Computed values

Calculations on NiAs-type IrSb (+3.6% uniaxial strain along [1-100]) with vdW-DF3-opt2 (remark: without LO-TO splitting) yield a highest optical phonon frequency at Γ of 175 cm-1.

With r2SCAN, we obtain for Mg2PtNpO8 (Cmmm) an EFG Vzz (Mg) of 0.34 ×10²¹ V/m², a Mg quadrupolar asymmetry parameter ηQ of 0.54, a size of the Mg NMR quadrupolar coupling CQ of 1.64 MHz and a highest NQR transition frequency for Mg of 0.468 MHz.

Calculations on the C_O defect in pyrite-type O₂Sn with r2SCAN with HSE06 band edges (remark: further charges may be stable) yield a (+/0) charge transition level above the VBM of 2.56 eV and a (+/0) charge transition level below the CBM of 0.01 eV.

With MACE-MPA-0 (machine-learned potential), we obtain for Sn₄N (tin nitride) (Cmmm) a lowest q = 0 optical phonon frequency ν_opt (minus sign if imaginary) of -218.8 cm-1.

Calculations on W₄Cr₂Al₃C₃ (tungsten chromium aluminum carbide) (C2/c) with r2SCAN yield a ρ × λ (worst axis) of 36.0 ×10⁻¹⁶ Ω m² and a transport spin polarization Pt of -46 %.

With r2SCAN, we obtain for the V_Mn (q = 0) defect in hauerite (MnS₂) (Mn-rich) a ΔEf without atomic relaxation of 2.78 eV.

Calculations on O₆PdPtTe (P3̄1c) (at 600 K) with r2SCAN yield a wavenumber below which modes carry 50% of the heat in a polycrystal with 100 nm grains of 83 cm-1 and a wavenumber below which modes carry 90% of the heat in a polycrystal with 100 nm grains of 169 cm-1.

With r2SCAN0, we obtain for Pb2ZnO3 (Immm) a calculated min. direct gap of 2.510 eV.

Calculations on K₂NbRuO₆ (potassium niobium ruthenium oxide) (Fm3̄m) with PBEsol yield an average volume per atom of 12.0 Å³ per atom.

With GLLB-SC, we obtain for SrZrSe₃ (strontium zirconium selenide) (Pnma) a directionally averaged hole effective mass (harmonic mean) of 0.417 mₑ.

With PBE0, we obtain for C on Si's site next to Sn on Si's site in α-quartz SiO2 (P3221) a (+/0) charge transition level above the VBM of 1.22 eV.

With r2SCAN, we obtain for Mg₄ZrAu₅ intermetallic (P4/mmm) a bulk modulus B of 99 GPa.

With HSE06, we obtain for the Ge_O defect in geikielite (MgO₃Ti) (R3̄) (1 in 24) (remark: doubtful: the cells may differ in a second way, such as a distortion that only some of them made, so their differences needn't come from the stated change) an average distance from the dopant site to its 4 nearest neighbors of 2.338 Å.

Calculations on the Ga_Al defect (next to 6 Ag, 7 Al and 1 Y) in YAg₅Al₇ intermetallic (C2) (1 in 14) with r2SCAN+SOC (remark: doubtful: it includes the strain energy of another functional's geometry) yield an energy of substitution of 0.02 eV.

Calculations on Mg3Rh3As (R-3m) with r2SCAN (remark: metallic, and in good metals electrons carry most of the heat) yield a K/G of 2.15, a longitudinal speed of sound of 5.43 km s⁻¹, a transverse elastic wave velocity vt of 2.91 km s⁻¹, a mean sound velocity vm of 3.25 km s⁻¹, a ΘD of 384 K and a minimum phonon thermal conductivity of 0.98 W/mK.

With r2SCAN, we obtain for the (010) surface plane of CdCu₂GeSSe₃ (Cm) (CuSe termination above CdGeSeS) a directionally averaged tensile surface stress of 0.1 N/m.

Calculations on SrAgO2 (C2/m) (+1.2% uniaxial strain along [001]) with r2SCAN (remark: doubtful) yield an average high-frequency dielectric constant of 9.073 and an isotropically averaged refractive index n(λ → ∞) of 3.012.

With r2SCAN, we obtain for Pd3Au2Zn2 (R-3m) a heat of formation of -0.32 eV/atom.

Calculations on the S_O defect in C₁₂H₁₀Dy₂O₁₆ (P1̄) (site 2i at 0.19 0.44 0.43) with r2SCAN+rVV10 with HSE06 band edges yield a number of unpaired electrons per defect of charge +2 of 0.00, a number of unpaired electrons per defect of charge +1 of 1, a number of unpaired electrons per defect of charge 0 of 0.00 and a number of unpaired electrons per defect of charge -1 of 1.

With PET-OMATPES (a learned potential that was trained on r2SCAN), at its own relaxed structure and not DFT's, we obtain for orthorhombic GeS2 (Fdd2) an average volume per atom of 26.6 Å³ per atom. As measured, it has a volume of 24.82 Å³/atom (diffraction).

Calculations on AgF₂MoO₄P (P2₁2₁2₁) with r2SCAN+U yield a total magnetic moment per atom of 0.22 Bohr magnetons per atom.

Calculations on a sheet of PtInF6 (C2/m) (1 layer) with r2SCAN+rVV10 yield a cleavage energy Ecl of 0.30 J m⁻².

Calculations on AlGeTe₃ (P3̄1m) (at 600 K) with r2SCAN+rVV10 yield a median MFP of heat-carrying phonons of 20 nm, a median velocity of the phonons responsible for heat conduction of 2.0 km s⁻¹ and a median τ of heat-carrying phonons of 9.0 ps.

With r2SCAN, we obtain for Nb₂PtGa intermetallic (P2₁/m) a shear elastic modulus of 59.2 GPa, an elastic modulus of 161 GPa, a transverse contraction ratio of 0.36, a mass density of 11.5 g/cm^3, a hydrostatic bulk modulus of 195 GPa and a universal anisotropy index A^U of 0.76.